With HSE06, we obtain for hexagonal KVCl3 in P6_3/mmc, no. 194 a calculated minimum direct band gap of 4.37 eV. Calculations on M'-LuTaO4 in P2/c, no. 13 with HSE06 yield a calculated minimum direct band gap of 6.11 eV and a calculated band gap with SOC of 5.75 eV. Calculations on monoclinic RbLuNiS3 in P2_1/m, no. 11 with HSE06 yield a calculated minimum direct band gap of 1.85 eV. With DD-r2SCANH with spin-orbit coupling, we obtain for monoclinic Na2CdSnS4 in C2, no. 5 (on the r2SCAN+rVV10 structure) a calculated minimum direct band gap of 3.83 eV. With r²SCAN, we obtain for monoclinic CoGa2F9 in C2/m, no. 12 a calculated minimum direct band gap of 1.13 eV. Calculations on ZnHfN2 in I41/amd with HSE06 yield a calculated minimum direct band gap of 2.86 eV, a calculated band gap with SOC of 2.14 eV and a calculated minimum direct band gap with spin-orbit coupling of 2.76 eV. With revTPSS, we obtain for SiP2O7 in Pa-3 a calculated minimum direct band gap of 5.94 eV. With r2SCAN+U, we obtain for MgCrF5 in P212121 a calculated minimum direct band gap of 3.60 eV. Calculations on triclinic KCdGeAs2 in P-1, no. 2 with HSE06 yield a calculated minimum direct band gap of 1.44 eV. Calculations on monoclinic CuCd(SeO3)2 in P2_1/c, no. 14 (on the r2SCAN structure) with B3LYP yield a calculated minimum direct band gap of 3.96 eV. Calculations on rhombohedral Pa6UN12 in R-3, no. 148 with HSE06 yield a calculated minimum direct band gap of 2.77 eV, a calculated band gap with SOC of 2.62 eV and a calculated minimum direct band gap with spin-orbit coupling of 2.62 eV. Calculations on triclinic C28H26N4S4 in P-1, no. 2 with HSE06 yield a calculated minimum direct band gap of 1.21 eV and a calculated band gap with SOC of 1.20 eV. With optB88-vdW, we obtain for zircon-type LuPO4 a calculated minimum direct band gap of 5.96 eV. When it is measured, the band gap is 8.27 eV (approximate value). Calculations on ZnSiSb2 in I-42d with HSE06+D3 yield a calculated minimum direct band gap of 1.40 eV, a volumetric mass density of 5.32 g/cm^3 and an energy relative to the most stable decomposition products of 59 meV/atom. With r²SCAN, we obtain for pyrochlore Dy2Tc2O7 (remark: 4f levels left out) a calculated minimum direct band gap of 1.52 eV. With HSE06, we obtain for trigonal YGaIrO6 in P-31c, no. 163 a calculated minimum direct band gap of 1.91 eV. Calculations on triclinic Pb2(Se2)(SeH)2 in P1, no. 1 with HSE06 yield a calculated minimum direct band gap of 1.41 eV, a calculated band gap with SOC of 1.00 eV and a calculated minimum direct band gap with spin-orbit coupling of 1.05 eV. With HSE06, we obtain for Zr3SiO8 in I-42m a calculated minimum direct band gap of 5.91 eV, a calculated band gap with SOC of 5.70 eV, a volumetric mass density of 5.59 g/cm^3 and an energy relative to the most stable decomposition products of 55 meV/atom. Calculations on tetragonal Tl5Hg2I4Br5 in I4/mcm, no. 140 with HSE06 yield a calculated minimum direct band gap of 2.83 eV, a calculated band gap with SOC of 2.64 eV and a calculated minimum direct band gap with spin-orbit coupling of 2.67 eV. Calculations on monoclinic BaTi2O5 in C2, no. 5 with HSE06 yield a calculated minimum direct band gap of 4.21 eV and a calculated band gap with SOC of 3.68 eV. Experimentally, it has a band gap of 3.4 eV (single crystal, optical absorption edge). Calculations on hexagonal AcHBr2 in P6_3/mmc, no. 194 with HSE06 yield a calculated minimum direct band gap of 5.31 eV, a calculated band gap with SOC of 5.29 eV and a calculated minimum direct band gap with spin-orbit coupling of 5.29 eV. With HSE06, we obtain for monoclinic LiThBr5 in C2/c, no. 15 a calculated minimum direct band gap of 4.94 eV, a calculated band gap with SOC of 4.84 eV and a calculated minimum direct band gap with spin-orbit coupling of 4.85 eV. With HSE06, we obtain for BiGaCr2S6 in P21/m a calculated minimum direct band gap of 2.13 eV and a calculated band gap with SOC of 1.77 eV. Calculations on monoclinic RbKVSeS2 in C2/m, no. 12 with r2SCAN+rVV10 yield a calculated minimum direct band gap of 0.98 eV.